Simulation summary

With PBE, we obtain for dimolybdenum carbide (Mo2C) (space group Pbcn) an E_f of -0.14 eV atom⁻¹. In the lab, it shows a formation enthalpy of -52.3 kJ/mol, or -0.181 eV/atom (orthorhombic, 298 K). With r²SCAN+rVV10, we obtain for the (20-1) surface of eta2-CuAl (space group C2/m) a specific surface energy of 1.73 J m-2. Calculations on Fe3CoPd12 (space group P4/mmm) with r2SCAN yield an ωp of 5.45 eV, a root-mean-square Fermi velocity of 5.33 ×10⁵ m/s, an ωp,min of 5.32 eV and a largest principal value of ωp of 5.52 eV. Calculations on MnAmO3 (space group Pnma) with r²SCAN+U yield an average Bader volume per Mn atom of 7.7 Å^3, an average Bader volume per Am atom of 16.7 Å^3 and an average Bader volume per O atom of 11.8 Å^3. With r²SCAN+rVV10, we obtain for C8H12ClCu (space group P-1) a minimum C–H interatomic distance of 1.09 Å, a distance between nearest carbon atoms of 1.25 Å, a minimum Cu–C interatomic distance of 1.93 Å and a minimum Cu–Cl interatomic distance of 2.26 Å. Calculations on Cr3Si (space group Fm-3m) (+0.8% uniaxial strain along [001]) with PBEsol yield a volume per atom of 11.3 Å³/atom. Experimentally, unstrained Cr3Si (Pm-3n) has a volume of 11.81 Å³/atom (diffraction). With HSE06+D3, we obtain for a freestanding sheet of HRhS2 (space group Pmn2_1) (3-layer) a calculated lowest direct band-gap energy E_dir of 1.729 eV. Calculations on KSnBr3 (space group Cmcm) with r²SCAN+rVV10 yield an E_f of -1.30 eV atom⁻¹. With r2SCAN, we obtain for Ca3InSn3 (space group C2/m) an E_f of -0.64 eV atom⁻¹. With r2SCAN, we obtain for a (100)-oriented surface of HfCuGe (space group Pnma) (top layer Hf, then Cu) a specific surface energy of 2.21 J m-2. Calculations on CsTlSe (space group C2/m) with r2SCAN yield an effective mass of electrons of 0.54 m0. With LDA, we obtain for Mg2IrSi2 (space group P4/mbm) (remark: doubtful: it includes the strain energy of another functional's geometry) an E_f of -0.48 eV atom⁻¹. With r2SCAN, we obtain for BaPdMoO6 (space group P312) a convex hull distance ΔE_hull of 123 meV per atom, a cohesive energy Ec of 5.07 eV atom⁻¹ and a mass density of 5.32 g cm⁻³. With r2SCAN, we obtain for RbKV2O6 (space group C2/c) a calculated direct gap Eg^dir of 3.50 eV. Calculations on the a-Si0.7Y0.3O1.35N0.34/GaN interface with r²SCAN with hybrid band edges (remark: a learned potential made the glass; this method failed a lab check: barrier for electrons) yield a conduction band offset (barrier for electrons) of 2.596 eV. Calculations on LiSc(BH4)4 (space group Ccc2) with r²SCAN shifted to the HSE06 gap yield a real part of the refractive index for E ∥ a at 589 nm of 1.62, an index of refraction for b-polarized light (589 nm) of 1.64 and a nc(589 nm) of 1.61.